According to r²SCAN, rhombohedral Cu3FeS8 (space group R-3) has a C15 of -3.3 GPa.
According to r²SCAN, Sr2PtRuO6 (space group C2/m) has an unsigned on-site spin magnetic moment (Ru, w/ SOC) of 1.24 Bohr magnetons.
According to r2SCAN + spin-orbit coupling, conduction electrons in tetragonal PrPt3B (space group P4mm) (remark: The undoped crystal's own electrons and holes change the coefficient by 10 μV/K or more up to 10²⁰ per cm³ at 300 K, up to 10²¹ at 600 K and up to 10²¹ at 900 K, and the second set's often at heavier doping and lower temperature too. Those values hang on the overlap, and on giving electrons and holes the same relaxation time. r2SCAN can close a real gap. In the DFT code and without spin-orbit coupling, HSE06 gives these bands no gap) has a S at carrier concentration 1e+18 cm⁻³ and T = 600 K of -4 uV/K, a S at carrier concentration 1e+19 cm⁻³ and T = 600 K of -4 uV/K, a S at carrier concentration 1e+20 cm⁻³ and T = 600 K of -4 uV/K and a S at carrier concentration 1e+21 cm⁻³ and T = 600 K of -6 uV/K.
According to r2SCAN + spin-orbit coupling, monoclinic C10H11ClO4S (space group P2_1) has an electronic band gap at the r2SCAN+SOC level of 4.21 eV.
At the HSE06 level, tetragonal Pt3RhCu2Al6 (space group I4mm) ((001) in-plane biaxial strain of +2%, no out-of-plane cell relaxation) shows a density of states within about 0.4 eV of the Fermi energy of 0.277 states/eV per atom, an E(ε) − E(0) of 11.83 meV atom⁻¹ and an average in-plane stress (σxx + σyy)/2 (tensile > 0) of 6.569 GPa.
Measurements on WO3 (P4/nmm) find a volume of 13.83 Å³/atom (diffraction). According to AM05, α-tungsten trioxide (space group P4/nmm) has a mean atomic volume of 14.0 Å3/atom.
At the r²SCAN level, Ca2SnO4 (space group Pmc21) shows a mass density of 4.84 g/cm³, an energy relative to competing phases of 47 meV atom⁻¹ and an E_coh of 5.37 eV atom⁻¹.
At the r2SCAN+rVV10 level, monoclinic CsEu2I5 (space group P2_1/c) shows an E(VB) − E(VB−1) in the spin channel of the valence-band maximum of 0.00 eV and a ΔE to VB top of opposite spin of 2.36 eV.
Measurements on Mg3Sb2 (P-3m1) find a band gap of 0.82 eV (α, 298 K). At the HSE06 with spin-orbit coupling level, trigonal magnesium antimonide shows a calculated band-gap energy of 0.49 eV.
According to r²SCAN, orthorhombic Ni5RuRh6 (space group Cmmm) has a net magnetization of 0.67 μ_B/atom.
According to r²SCAN, Gd2WO6 (space group P212121) has a gravimetric heat capacity at constant volume (298 K) of 0.293 J/(g K).
At the r2SCAN+rVV10 level, triclinic Au2InAsSe4 (space group P1) shows a C45 of 1.7 GPa, a C46 of 3.6 GPa and a C56 of -1.0 GPa.
At the r²SCAN level, orthorhombic Ca3PdSi3 (space group Cmcm) shows an average imaginary part of the interband relative permittivity (800–2500 nm) of 21.
According to r²SCAN, rhombohedral Fe4Zn (11-26) (space group R-3m) has a specific surface energy of 2.28 J/m2.
According to r2SCAN+rVV10, orthorhombic CsRbHgGe (space group Ama2) has a mass density of 5.37 g/cm³, an energy relative to competing phases of 32 meV atom⁻¹ and an E_coh of 1.85 eV atom⁻¹.
According to r2SCAN+rVV10, Y4Se5S (space group C2/m) has an electron effective mass along the c axis of 0.27 m0 and an electron m* (∥ b) of 0.28 m0.
At the HSE06 + spin-orbit coupling level, tetragonal Zn2GeTe4 (space group I-42m) shows an intrinsic σ/τ along the a axis at 600 K of 0.00077 ×10¹⁸ per Ω m s, an intrinsic σ/τ along the a axis at 900 K of 0.026 ×10¹⁸ per Ω m s, an undoped conductivity σ along lattice vector c divided by scattering time τ at 600 K of 0.00068 ×10¹⁸ per Ω m s and an undoped conductivity σ along lattice vector c divided by scattering time τ at 900 K of 0.022 ×10¹⁸ per Ω m s.
According to HSE06, double perovskite Sr2InTaO6 (001) (top layer O, then 2 Sr, from the bulk band edges) has a surface EA of -0.63 eV.
According to r²SCAN, orthorhombic Sr2ZnInO5 (space group Cmc2_1) has a number of 2p electrons per oxygen atom in filled states of 5.1 and an occupied O 2p band center relative to the valence band maximum of -1.80 eV.
At the r²SCAN level, CaAuAl (space group P4/nmm) shows a Vzz(Ca) of 0.29 ×10²¹ V/m², a quadrupole asymmetry parameter for calcium of 0.00, an absolute value of eQV_zz/h at the calcium nucleus of 0.291 MHz, a frequency of the uppermost Ca NQR line of 0.062 MHz, a Vzz(Al) of 0.05 ×10²¹ V/m² and a quadrupole asymmetry parameter for aluminum of 0.00.
At the r²SCAN level, CdPdF6 (space group R-3) shows a √⟨u²⟩ per Cartesian component for Cd at 0 K of 0.043 Å, a √⟨u²⟩ per Cartesian component for Pd at 0 K of 0.036 Å and a √⟨u²⟩ per Cartesian component for F at 0 K of 0.068 Å.
At the HSE06 level, MgScAlTe4 (space group I-4) (+0.5% uniaxial strain along [110]) shows a mean atomic volume of 34.8 Å3/atom.
At the r²SCAN level, rhombohedral Sc4Al3N7 (space group R3m) shows a conduction-band effective mass of 0.41 m0.
According to WC, tetragonal MgGeN2 (magnesium germanium nitride) (space group I-42d) has a conduction-band effective mass of 0.22 m0.
At the BEEF-vdW level, rhombohedral GeSbSe3 (space group R-3) (+1% uniaxial strain parallel to [1-100]) shows a calculated minimum direct band gap of 0.464 eV.
At the r²SCAN level, α-ferric oxide (11-20) (space group R-3c) (4.7-Å-thick slab) shows a maximum local spin moment of 3.715 Bohr magnetons.
At the r²SCAN level, trigonal Rb3Li2RhF9 (space group P-3m1) shows a μ0M of 0.052 T.
According to PBEsol, rhombohedral NaYO2 (sodium yttrium oxide) (space group R-3m) (remark: doubtful) has a hole eff. mass (directional harmonic avg.) of 1.052 m0.
At the r²SCAN level, hexagonal Mg4Zn3 (space group P6_3/m) shows a N_3d(EF) of Zn in states/(eV·Zn atom) of 0.004.
According to r²SCAN, orthorhombic Ca6GeSi2 (space group Immm) has a formation energy from the elements of -0.49 eV atom⁻¹.
According to r2SCAN+rVV10, the cubic HoAs (100)/tetragonal InGaP2 (001) [zincblende (100)] interface, lattice match 4 has a shortest interatomic distance across the interface of 2.47 Å and an interface dipole potential step ΔV of -0.565 eV.
At the r2SCAN+rVV10 level, K6Bi2O (space group R-3) shows a formation energy from the elements of -0.68 eV atom⁻¹.